Computed values

Sr2H3NO6 (P-62m), strontium-site barium, on 1 of 4 sublattice sites by HSE06 (remark: doubtful: it includes the strain energy of another functional's geometry) → substitution energy E_sub 0.20 eV
Cr2AsSe (P-6m2) by r2SCAN with spin–orbit coupling → orbital moment of Se for a-axis magnetisation 0.006 Bohr magnetons
C9H11N3O2S (P-1) by r2SCAN with spin–orbit coupling → spin-splitting energy ΔE (VB) 0.00 meV, VB spin-splitting coefficient α 0.00 eV Å, conduction-band spin splitting Δc 0.00 meV, conduction-band spin-splitting coefficient α 0.00 eV Å
TeSe2O6 (P21/c), holes by r2SCAN with spin–orbit coupling → absolute Seebeck coefficient S(T = 600 K) at doping level N = 1e+18 cm⁻³ 616 μV/K, absolute Seebeck coefficient S(T = 600 K) at doping level N = 1e+19 cm⁻³ 419 μV/K, absolute Seebeck coefficient S(T = 600 K) at doping level N = 1e+20 cm⁻³ 227 μV/K, absolute Seebeck coefficient S(T = 600 K) at doping level N = 1e+21 cm⁻³ 68 μV/K
KHTeOF4 (P21) by r2SCAN (remark: without LO-TO splitting) → highest optical phonon frequency at Γ 3452 cm^-1
C13H13FO4 (P21) by r2SCAN+rVV10 → F 2p orbital occupancy per atom 5.4, mean energy of the filled fluorine 2p states measured from the valence band edge -4.76 eV
C5H3BrOS (P21/c) by r2SCAN+rVV10 → C 2p orbital occupancy per atom 2.7, mean energy of the filled carbon 2p states measured from the valence band edge -4.90 eV, H 1s orbital occupancy per atom 0.7, mean energy of the filled hydrogen 1s states measured from the valence band edge -6.34 eV, O 2p orbital occupancy per atom 4.6, mean energy of the filled oxygen 2p states measured from the valence band edge -3.35 eV
barium palladium zinc boride (Ba2Pd6ZnB) (R-3m) by r2SCAN → atomic volume 19.5 Å³/atom
Sc4TiAl3 (P4/mmm) by r2SCAN → stiffness matrix element C11 170 GPa, stiffness matrix element C12 1.5 GPa, stiffness matrix element C13 66.5 GPa, stiffness matrix element C33 109 GPa, stiffness matrix element C44 85.9 GPa, stiffness matrix element C66 23.9 GPa
Zr8Rh3Ag intermetallic (P4/mmm) by r2SCAN → atomic volume 19.8 Å³/atom
Ti4VFe3 (P4/mmm) by r2SCAN → net magnetic moment μ 0.00 μB per atom
FeNbTa metallic glass (atomic ratio Fe:Nb:Ta = 73:14:13) by r2SCAN (remark: a learned potential made the glass) → mass density (ρ) 9.501 g/cm³, average coordination number Z 12.735, average distance between bonded atoms 2.690 Å, formation energy relative to the pure elements 0.137 eV atom⁻¹
Tc2P3 (C2/m), (100) surface, 20.4 Å film by r2SCAN+SOC → electronic density of states near the Fermi level (within about 0.2 eV) 0.351 states/eV per atom
pilsenite (Bi4Te3) (R-3m), gap: HSE06, wavelength: 248, period: 100, width: 30, height: 150 by Meep, on r2SCAN → extinction ratio of the wire-grid polariser at a wavelength of 248 nm 9.5 dB, wire-grid transmittance T at λ = 248 nm 37 %
As2O5 (P41212) by HSE06 → calculated E_gap 3.79 eV
chalcopyrite InAlAs2 (I-42d) by HSE06 → atomic volume 25.4 Å³/atom
Zr4CN3 (Cmmm) by HSE06 → electronic density of states near the Fermi level (within about 0.2 eV) 0.241 states/eV per atom
BaNiTeO6 (P312), evaluated at temperature T = 600 K by r2SCAN+U → percentage ratio of third-order to harmonic forces under classical thermal sampling 19, four-phonon percentage of the total scattering rate of heat-carrying phonons 11, wave-like tunneling share of κL in percent 5
Sc2Cu2GeSn (P3m1) by r2SCAN → atomic volume 17.7 Å³/atom
Ca2Ge3O8 (C2/m) by r2SCAN → net magnetic moment μ 0.00 μB per atom
niobium telluride (Nb2Te) (C2/m) by r2SCAN → partial DOS of Nb 4d states at EF per eV and Nb atom 0.65, partial DOS of Te 5s states at EF per eV and Te atom 0.015, partial DOS of Te 5p states at EF per eV and Te atom 0.14
Ba2V3F12 (P-1) by r2SCAN+U → stiffness matrix element C11 84.1 GPa, stiffness matrix element C12 52.5 GPa, stiffness matrix element C13 38.8 GPa, stiffness matrix element C22 105 GPa, stiffness matrix element C23 46.2 GPa, stiffness matrix element C33 71.9 GPa
thorium phosphide (Th3P4) (I-43d), holes by r2SCAN with spin–orbit coupling (remark: The undoped crystal's own electrons and holes change the coefficient by 10 μV/K or more up to 10¹⁹ per cm³ at 600 K and up to 10²⁰ at 900 K, and the second set's often at heavier doping and lower temperature too. Those values, of which some even have their sign reversed, hang on the gap, and on giving electrons and holes the same relaxation time. r2SCAN usually makes a gap too narrow. HSE06 gives these bands a gap of 0.55 eV) → absolute Seebeck coefficient S(T = 300 K) at doping level N = 1e+18 cm⁻³ 602 μV/K, absolute Seebeck coefficient S(T = 300 K) at doping level N = 1e+19 cm⁻³ 405 μV/K, absolute Seebeck coefficient S(T = 300 K) at doping level N = 1e+20 cm⁻³ 220 μV/K, absolute Seebeck coefficient S(T = 300 K) at doping level N = 1e+21 cm⁻³ 84 μV/K
ytterbium osmium silicide (YbOs2Si2) (I4/mmm) by r2SCAN → bare plasma frequency ωpl 3.10 eV, root-mean-square Fermi velocity 2.35 ×10⁵ m/s, resistivity–mean free path product (ρλ) 14.7 ×10⁻¹⁶ Ω m², ωp,min 2.14 eV, largest principal value of ωp 3.49 eV, ρλ along the most favorable axis 12.3 ×10⁻¹⁶ Ω m²
Rb2KRuO4 (C2) by r2SCAN shifted to the HSE06 gap → long-wavelength refractive index 1.84, optical dielectric constant 3.40, n(589 nm) 1.96, long-wavelength refractive-index anisotropy 0.121, birefringence (λ = 589 nm) 0.178, direct optical absorption onset E_onset at 1 μm⁻¹ 2.27 eV
C15H30O4 (P1) by r2SCAN+rVV10 → stiffness matrix element C45 5.1 GPa, stiffness matrix element C46 3.4 GPa, stiffness matrix element C56 0.5 GPa
orthorhombic BaZnOS(010) on top of orthorhombic TlI(010) by r2SCAN+rVV10 with HSE06 band edges → valence band discontinuity ΔEv (positive if higher in BaZnOS) -0.422 eV, conduction band discontinuity ΔEc (positive if higher in BaZnOS) 0.706 eV
scandium zirconium nitride (ScZr2N3) (I4/mmm) by r2SCAN → heat of formation -2.05 eV atom⁻¹
tetragonal ErPO4 by MS2 → atomic volume 11.6 Å³/atom [experimental value: volume = 11.73 Å³/atom (diffraction)]
thulium tantalum germanide (TmTaGe) (P4/nmm) by r2SCAN → atomic volume 20.4 Å³/atom
MgTiRhZn intermetallic (P4mm) by r2SCAN → shear modulus μ 58.9 GPa, Young's modulus 147 GPa, transverse contraction ratio 0.25, calculated density 6.35 g/cm³, K 97.6 GPa, elastic anisotropy (universal index) 0.60
magnesium copper antimonide (MgCuSb) (I-4c2) by r2SCAN+rVV10 → calculated E_gap 0.27 eV